| Formula | Symmetry | System | experiment | Method | Remark | Result |
|---|---|---|---|---|---|---|
| Ag2ZnIn2S5 | Cm | - | - | r2SCAN | - | % change in a per 1% change in cell volume 0.28; relative change in lattice constant b (%) for a volume expansion of 1% 0.36; Δc/c_0 in percent at a ΔV/V_0 of 1% 0.35 |
| Sr2Pd6SnP | R-3m | - | - | r2SCAN | - | lightness in the CIE L*a*b* color space 77; CIELAB red-green coordinate a* 1; colour coordinate b* 5; CIE 1976 a,b chroma 5 |
| orthorhombic Ba4NiSbO8 | Cmmm, No. 65 | - | - | r2SCAN+U | - | electron effective mass along [001] 3.9 mₑ; electron mass parallel to the a-axis 4.3 mₑ; electron effective mass along b 9.3 mₑ |
| trigonal Sb2Te3 (antimony(III) telluride) | P-3m1, No. 164 | - | Sb2Te3 (R-3m): shear modulus = 18 GPa (polycrystal, 300 K, resonant ultrasound), Young's modulus = 45 GPa (polycrystal, 300 K, resonant ultrasound) | r2SCAN+rVV10 | - | shear modulus 16 GPa; Young's modulus 41 GPa |
| cubic ScMgCuAg | F-43m, No. 216 | - | - | r2SCAN | - | ε′(633 nm) -4.5; ε_2 at 633 nm 6.9 |
| monoclinic V2Te2O9 | P2_1/c, No. 14 | antimony incorporated on the tellurium sublattice, 4e site (0.46, 0.22, 0.56) | - | r2SCAN with HSE06 band edges | - | free-to-bound emission linewidth at 300 K (electron capture in charge state 0) 0.58 eV |
| SrNi(CO3)2 | R-3 | - | - | HSE06 | - | calculated E_gap 5.37 eV |
| orthorhombic CaBi2O(BO3)2 | Pnma, No. 62 | - | - | HSE06 | - | calculated E_gap 4.52 eV |
| La2(HPO3)3·H2O | C2/c | (001) surface, ending in H over O, from the bulk band edges | - | r2SCAN | - | surface ionisation energy 7.45 eV |
| rhombohedral Na2TlScBr6 | R3, No. 146 | - | - | r2SCAN+rVV10 shifted to the HSE06 gap | - | photon energy hν at the 1 per micron onset of direct absorption 4.08 eV; calculated offset of the absorption onset above the band gap 0.10 eV; photon energy hν at the 10 per micron onset of direct absorption 4.10 eV; α_dir(589 nm) 0.00 per μm; ideal solar cell efficiency η (thickness L = 0.5 μm, direct absorption) 0.0 % |
| monoclinic Cd2P3I | C2/c, No. 15 | - | - | r2SCAN | - | average phonon frequency of the Cd atoms 89 cm⁻¹; average phonon frequency of the P atoms 304 cm⁻¹; average phonon frequency of the I atoms 74 cm⁻¹ |
| Si3As2S3 | P21/c | - | - | r2SCAN+rVV10 | - | calculated minimum vertical gap between the valence and conduction bands 1.46 eV |
| CuPSe4 | C2/c | - | - | r2SCAN+rVV10 | - | principal component of the electric field gradient at the copper site -5.78 ×10²¹ V/m²; EFG asymmetry parameter η at the Cu site 0.21; absolute value of eQV_zz/h at the copper nucleus 30.8 MHz; highest-frequency Cu NQR line 15.5 MHz; principal component of the electric field gradient at the phosphorus site -0.21 ×10²¹ V/m²; EFG asymmetry parameter η at the P site 0.38 |
| hexagonal YNiP (10-10) | P6_3/mmc, No. 194 | terminated by half a layer of Y over NiP | - | r2SCAN | - | Y surface-atom displacement along the outward normal, referenced to the slab center -0.28 Å |
| tetragonal Ca2Pt3GeSi4 | P-4m2, No. 115 | - | - | r2SCAN | - | bare intraband plasma frequency ħω_p 4.90 eV; minimum principal-axis bare plasma energy ħω_p,min 2.43 eV; ħω of the lowest plasmon 17.26 eV; −ε_1/ε_2 at 633 nm 0.32; fraction of incident sunlight absorbed by an opaque specimen 38 %; daylight transmittance of a 10 nm film 31 % |
| monoclinic BaSn2O2(OH)2 | P2_1/m, No. 11 | holes | - | r2SCAN + spin-orbit coupling | - | thermopower S with 1e+18 carriers/cm³ at 300 K 602 μV K⁻¹; thermopower S with 1e+19 carriers/cm³ at 300 K 404 μV K⁻¹; thermopower S with 1e+20 carriers/cm³ at 300 K 211 μV K⁻¹; thermopower S with 1e+21 carriers/cm³ at 300 K 57 μV K⁻¹ |
| amorphous Fe39Co31B20Ta10 | - | - | - | r2SCAN | a learned potential made the glass | specific mass 9.22 g/cm^3 |
| tetragonal ScPt2Au | P4/mmm, No. 123 | - | - | r2SCAN | - | principal component of the electric field gradient at the scandium site -0.91 ×10²¹ V/m²; EFG asymmetry parameter η at the Sc site 0.00; absolute value of eQV_zz/h at the scandium nucleus 4.83 MHz; highest-frequency Sc NQR line 1.04 MHz |
| Y3ZrIr4 | P4/mmm | 193Ir Mössbauer spectrum | - | r2SCAN | - | mean isomer shift δ with respect to metallic iridium 1.38 mm/s |
| orthorhombic RbAuH | Cmmm, No. 65 | - | - | HSE06 | - | calculated E_gap 0.81 eV |
| orthorhombic ZnCrSnSe4 | Imma, No. 74 | - | - | r2SCAN | - | atomic volume 23.3 Å³/atom |
| monoclinic AlBiSe | P2_1/m, No. 11 | under uniaxial strain of -2.4% in the [010] direction | - | rVV10 | - | mean density of states in a window of roughly ±0.2 eV centred on E_F 0.120 states/eV per atom; energy difference ΔE with respect to the unstrained lattice 3.213 meV atom⁻¹; longitudinal stress in uniaxial tension (+) or compression (−) -1.036 GPa |
| tetragonal TiNi6Cu | P4/mmm, No. 123 | - | - | r2SCAN | - | site-projected magnetic moment of Ti -0.18 μ_B; site-projected magnetic moment of Cu 0.04 μ_B |
| monoclinic Tl2HfSe3 | P2_1/m, No. 11 | - | - | r2SCAN+rVV10 | - | average phonon frequency of the Tl atoms 45 cm⁻¹; average phonon frequency of the Hf atoms 103 cm⁻¹; average phonon frequency of the Se atoms 136 cm⁻¹ |
| antiperovskite Sr3GeO | Pnma, No. 62 | - | - | LAK | doubtful: it includes the strain energy of another functional's geometry | formation enthalpy -1.54 eV atom⁻¹ |
| Si substituting for Ga at the As-terminated ErAs(001)/GaAs(001) interface | - | sheet concentration of 1.56×10¹⁴ atoms/cm² | - | r2SCAN | a nearly equal site gives another shift; the Fermi level reaches a band edge; a lone dopant may differ; an idealized interface; this method failed its lab check on Si and Ge | n-SBH shift relative to the undoped interface -0.51 eV |
| orthorhombic La3Ni2Si7 | Cmmm, No. 65 | - | - | r2SCAN | - | principal component of the electric field gradient at the nickel site 1.40 ×10²¹ V/m²; EFG asymmetry parameter η at the Ni site 0.77; absolute value of eQV_zz/h at the nickel nucleus 5.48 MHz; highest-frequency Ni NQR line 3.00 MHz |
| tetragonal IrPtSn4 (101) | P4/mmm, No. 123 | 14.8 Å thick film | - | vdW-DF-cx | - | mean density of states in a window of roughly ±0.2 eV centred on E_F 0.309 states/eV per atom |
| orthorhombic Y2CuGa3 | Pmm2, No. 25 | - | - | r2SCAN | - | absorption cross section per unit volume of a small sphere in water from 400 to 700 nm 20 μm²/μm³; absorption cross section per unit volume of a small sphere in water from 700 to 1350 nm 6.3 μm²/μm³ |
| monoclinic LaIrAl11 | C2/m, No. 12 | - | - | r2SCAN | - | average volume of lanthanum atoms by Bader partitioning 22.1 Å^3; average volume of iridium atoms by Bader partitioning 38.0 Å^3; average volume of aluminum atoms by Bader partitioning 14.8 Å^3 |
| orthorhombic Sc4PtAu3 | Pmm2, No. 25 | - | - | r2SCAN | - | unscreened plasma frequency 3.77 eV; root-mean-square Fermi velocity 3.78 ×10⁵ m/s; resistivity–mean free path product (ρλ) 14.1 ×10⁻¹⁶ Ω m²; lowest Drude plasma frequency 3.16 eV; ħω_p (max) 4.17 eV; ρλ product along the best axis 12.3 ×10⁻¹⁶ Ω m² |
| tetragonal Pt8Te | I4/mmm, No. 139 | - | - | HSE06 | doubtful: it includes the strain energy of another functional's geometry | formation enthalpy -0.04 eV atom⁻¹ |